r2SCAN predicts that tetragonal Sn2HfO4 (space group P42/mbc) has a volume of 17.2 Å³/atom.
PBE+D3(BJ) gives tetragonal ordered CdS0.5Te0.5 (space group P-4m2) (+1.5% (001) biaxial strain) a volume of 29.8 Å³/atom.
rev-vdW-DF2 predicts that CaCl2-type calcium dibromide has a volume of 32.1 Å³/atom. Experimentally, CaBr2 (Pnnm) has a volume of 32.74 Å³/atom (diffraction).
PBEsol predicts that Ba2ZrTiO6 (space group P4/mmm) has a volume of 13.6 Å³/atom.
r2SCAN predicts that CsPbLuF6 (space group P3m1) has a volume of 17.4 Å³/atom.
EAM (force field) predicts that tetragonal Cu2PtNi (space group I4/mmm) has a volume of 11.7 Å³/atom.
r2SCAN predicts that hexagonal Nb2ZrB6 (space group P6/mmm) has a volume of 9.6 Å³/atom.
AM05 gives tetragonal LiPN2 (space group I-42d) (+1% strain applied along the [100] axis) a volume of 9.4 Å³/atom. As measured, unstrained LiPN2 (I-42d) has a volume of 9.31 Å³/atom (diffraction).